DFT results

Cs3K3GeI8 [R-3m] was studied in r2SCAN+rVV10, where its energy of formation equals -1.42 eV/atom.
Within r2SCAN+U, Ba3Np2VO9 [Cc] is found to have an electrons per atom (filled shells, Ba 5p) of 5.9, a band centre from the valence band top (filled shells, Ba 5p) of -12.65 eV, an electrons per atom (filled shells, Np 6d) of 1.6, a band centre from the valence band top (filled shells, Np 6d) of -4.47 eV, an electrons per atom (filled shells, Np 5f) of 3.7 and a band centre from the valence band top (filled shells, Np 5f) of -1.83 eV.
Within r2SCAN meta-GGA, cubic Sc7Y [Fm-3m] is found to have a states at the Fermi level per eV per atom of its element (Y 4d) of 0.92 and a states at the Fermi level per eV per atom of its element (Sc 3d) of 0.91.
rhombohedral Ga2In3As5 [R3m] (+1.5% equibiaxial strain in (0001)) was studied in SevenNet-l3i5 (machine-learned potential) (remark: without LO-TO splitting), where its top optical phonon equals 223 cm-1. When unstrained In0.6Ga0.4As (alloy, F-43m) is measured, the highest zone-centre phonon is 255 cm⁻¹ (far-infrared reflectivity).
Within r2SCAN+rVV10 with HSE06 band edges, Mg vacancy in Sr2MgSb2 [Cmc21] (in the growth that favours it most) is found to have a formation energy with Fermi level in mid gap of 1.13 eV.
triclinic C10H22MgN4O16P4 [P-1] (at 2 GPa) was studied in r2SCAN+D3(BJ), where its hole mass (harmonic mean over directions) equals 3.379 m_e.
Within HSE06 + spin-orbit coupling, Ba2HfS4 [I4/mmm] is found to have a undoped Seebeck coefficient (a, 900 K) of -811 μV/K and a undoped Seebeck coefficient (c, 900 K) of 1187 μV/K.
Within r2SCAN meta-GGA, Al4P2AsSb [Amm2] (-1.5% biaxial strain in the (001) plane) is found to have a longest distance from P to its first shell of neighbours of 2.430 Å and a strain normal to the (001) plane of 1.404 %.
rhombohedral AlYCO [R-3m] was studied in r2SCAN meta-GGA, where its hole mass (in the ab plane) equals 0.42 m_e and its hole mass (along c) equals 41 m_e.
tetragonal Au4AgCu5 [P4/mmm] was studied in r2SCAN meta-GGA, where its absorption of a small sphere in water (400 to 700 nm) equals 31 μm²/μm³ and its absorption of a small sphere in water (700 to 1350 nm) equals 1.2 μm²/μm³.
N-type carriers in monoclinic MgCu2SiTeSe3 [Cm] was studied in r2SCAN + spin-orbit coupling, where its highest power factor over relaxation time (with a coefficient of at least 100 microvolt per K, 300 K) equals 1.6 ×10¹⁰ W/(m K² s), its highest power factor over relaxation time (with a coefficient of at least 100 microvolt per K, 600 K) equals 8.2 ×10¹⁰ W/(m K² s) and its highest power factor over relaxation time (with a coefficient of at least 100 microvolt per K, 900 K) equals 27 ×10¹⁰ W/(m K² s).
tetragonal CoCrYSi2 [P4/nmm] (double counting: fixed, bands: r2scan, kelvin: 600) was studied in r2SCAN+DMFT at 600 K with a fixed double counting, where its magnetic ions' share of the states at the poorer edge of the gap by DMFT, taken as 0 if there is no gap or a wide band sets it equals 0.00 %.
monoclinic NiMgAs2O7 [P21/c] was studied in r2SCAN+U, where its density equals 4.32 g/cm³ and its energy above competing phases equals 14 meV/atom.
Within phonons at Γ and the response to a field (r2SCAN+rVV10), RbSbBrF3 [P-1] is found to have a static permittivity, as AMSET was given it of 7.3 and a polar phonon's effective energy of 24 meV.
monoclinic Co2CaBaO8 [C2] (with the lattice vectors of BaCaIr2O8) was studied in DFT (PBEsol), where its net moment equals 0.33 μB/atom.
V2GaAl2 [C2/c] was studied in r2SCAN meta-GGA, where its resistivity times mean free path along worst axis equals 44.8 ×10⁻¹⁶ Ω m².